## MgCaSr5 (P4/mmm)
DFT-r2SCAN results
magnetic moment per atom: 0.00 μB per atom

## IrLaGeN (P4/nmm)
DFT-r2SCAN results
principal EFG component Vzz at the N site: 0.74 ×10²¹ V/m²
electric field gradient asymmetry η at the nitrogen nucleus: 0.00
N quadrupolar coupling constant CQ (absolute value): 0.366 MHz
maximum nitrogen nuclear quadrupole resonance (NQR) frequency: 0.274 MHz

## Ga2CuEu (Cmcm)
DFT-r2SCAN results
magnetic moment per atom: 0.00 μB per atom

## Ga2Pd2Mg2Ba (R-3m)
DFT-r2SCAN results
unscreened Drude plasma energy: 4.84 eV
minimum unscreened ħω_p over polarizations: 2.94 eV
position of the lowest plasmon resonance: 11.23 eV
−Re(ε)/Im(ε) at a wavelength of 633 nm: 0.90
solar absorptance of an opaque sample: 36 %
T_lum (film thickness 10 nm): 49 %

## ZrBi2CaO6 (R3), hole-type charge carriers
HSE06 with spin–orbit coupling results
remark: The holes are so heavy that they may hop rather than move in bands, which the calculation assumes
maximum PF/τ at 300 K: 10 ×10¹⁰ W/(m K² s)
maximum PF/τ at 600 K: 9.6 ×10¹⁰ W/(m K² s)
maximum PF/τ at 900 K: 9.9 ×10¹⁰ W/(m K² s)

## a-Ge0.4Se0.28S0.32
r²SCAN+rVV10 results
remark: a learned potential made the glass
⟨Z*⟩ of Ge: 2.41 e
⟨Z*⟩ of S: -1.74 e
⟨Z*⟩ of Se: -1.48 e

## Ga9CuSc2 (P4/mmm)
DFT-r2SCAN results
Cu quadrupolar coupling constant CQ (absolute value): 2.36 MHz
maximum copper nuclear quadrupole resonance (NQR) frequency: 1.18 MHz

## RhBrCl2 (C2/m)
r²SCAN+rVV10 results
V/N: 23.1 Å³/atom

## I41/a SrAu2O4(110) on I-42d ZnSiAs2(110)
r²SCAN+rVV10 results
work of separation per unit area: 1.98 J/m²
minimum atom–atom distance between film and substrate: 1.57 Å
interface dipole potential: 0.0515 eV

## Al3Fe5 (Im-3m)
PBEsol+SOC results
magnetic moment per atom: 0.55 μB per atom

## Zr2N2O (100) (I4/mmm), thickness t = 10.0 Å
HISS results
surface EA: 1.89 eV

## TaAuTe5 (041) (Cmcm), terminated by Te (out of TaTe) over Te, Te, Te, Ta (out of TaTe), AuTe (out of AuTe2) and TaTe
r²SCAN+rVV10 results
workfunction: 4.82 eV

## Y3NaF10 (Fm-3m)
DFT-r2SCAN results
energy above the convex hull: 44 meV/atom
cohesion energy: 5.83 eV per atom
calculated density: 4.21 g/cm³

## Bi2O2Se (I4/mmm), +1% uniaxial strain along [100]
AM05 results
V/N: 18.4 Å³/atom
lab value: unstrained Bi2O2Se (I4/mmm): volume = 18.49 Å³/atom (diffraction)

## In5AgY3 (P-62m)
DFT-r2SCAN results
ħω_p: 3.20 eV
vF,rms: 4.63 ×10⁵ m/s
ρλ: 23.0 ×10⁻¹⁶ Ω m²
minimum plasma frequency: 2.84 eV
ħω_p (max): 3.37 eV
product of resistivity and electron mean free path along the most favourable axis: 21.8 ×10⁻¹⁶ Ω m²

## Fe2TiSc (P4/mmm)
DFT-r2SCAN results
average interband ε₂ between 800 and 2500 nm: 23

## VEuLiF6 (C2/c)
DFT-HSE06 results
computed Eg^dir: 0.30 eV

## RhSbSe (P2_13)
GW (G0W0 from r²SCAN) results
VBM quasiparticle weight Z: 0.77
quasiparticle renormalization factor Z at the CBM: 0.75

## Ta2N3F (P-1), (011) surface
DFT-r2SCAN results
surface energy γ: 1.18 J/m²

## ReNb (Pm-3m)
DFT-r2SCAN results
colour parameter L*: 80
CIELAB a*: 3
CIE 1976 b* coordinate: 4
chroma C*: 5

## Pd2SrAs2 (P4/mmm)
DFT-r2SCAN results
E_form: -0.82 eV per atom

## Ga8Rh3Y3 (Immm)
DFT-r2SCAN results
phonon energy at which the cumulative resistivity at 77 K reaches 50% of its total: 13 meV

## Ga2SrTe4 (Cccm)
r²SCAN with spin-orbit coupling results
signed inversion gap at the r2SCAN level (positive if normal, negative if inverted): 1.09 eV

## BaP8 (P-1), Ba vacancy
DFT-HSE06 results
remark: further charges may be stable
(−2/−1) level relative to the valence band maximum: 0.48 eV
(−2/−1) level's depth below the conduction band minimum: 0.96 eV

## MgSiP2 (magnesium silicon diphosphide) (Pna2_1), Al_Si defect, growth conditions giving the lowest defect formation energy
r²SCAN with HSE06 band edges results
remark: further charges may be stable
defect formation energy at the valence band maximum (q = +2): 1.91 eV
defect formation energy at the valence band maximum (q = +1): 1.48 eV
defect formation energy at the valence band maximum (q = -1): 1.70 eV

## Ti2Ni2RhIrAl2 (P-4m2)
DFT-r2SCAN results
incompressibility: 200 GPa

## RuPSe (P2_1/c)
DFT-r2SCAN results
single-crystal elastic constant C44: 102 GPa
single-crystal elastic constant C55: 93.3 GPa
single-crystal elastic constant C66: 111 GPa
single-crystal elastic constant C15: 14.0 GPa
single-crystal elastic constant C25: -14.0 GPa
single-crystal elastic constant C35: -30.4 GPa

## Ru2MnCr (Amm2)
DFT-r2SCAN results
computed E_gap: 0.00 eV

## Cu2MgGeTe4 (I-42m), Mg on Ge's site, in the growth that favours it most
r²SCAN+rVV10 with HSE06 band edges results
remark: further charges may be stable
defect formation energy with EF halfway between the VBM and CBM: 1.21 eV

## Zr3Ni4Ge4 (Immm)
r²SCAN with spin–orbit coupling results
remark: The undoped crystal's own electrons and holes change the coefficient by 10 μV/K or more up to 10²⁰ per cm³ at 300 K, up to 10²¹ at 600 K and up to 10²¹ at 900 K, and the second set's often at heavier doping and lower temperature too. Those values hang on the overlap, and on giving electrons and holes the same relaxation time. HSE06 gives these bands no gap
Seebeck tensor component Scc at 300 K without doping: -79 μV/K
Seebeck tensor component Scc at 600 K without doping: -84 μV/K
Seebeck tensor component Scc at 900 K without doping: -74 μV/K

## Ag3Bi2SnSe6 (C2/m)
DFT-r2SCAN results
electronic density of states at the Fermi level N(EF): 0.19 per eV per atom

## BaPtCl6 (barium hexachloroplatinate(IV)) (C2/c), V_Cl defect, Wyckoff site 8f, x = 0.02, y = 0.19, z = 0.95
r²SCAN+rVV10 with HSE06 band edges results
(0/+1) level relative to the valence band maximum: 1.10 eV
(0/+1) level's depth below the conduction band minimum: 2.00 eV
(−1/0) level relative to the valence band maximum: 2.62 eV
(−1/0) level's depth below the conduction band minimum: 0.48 eV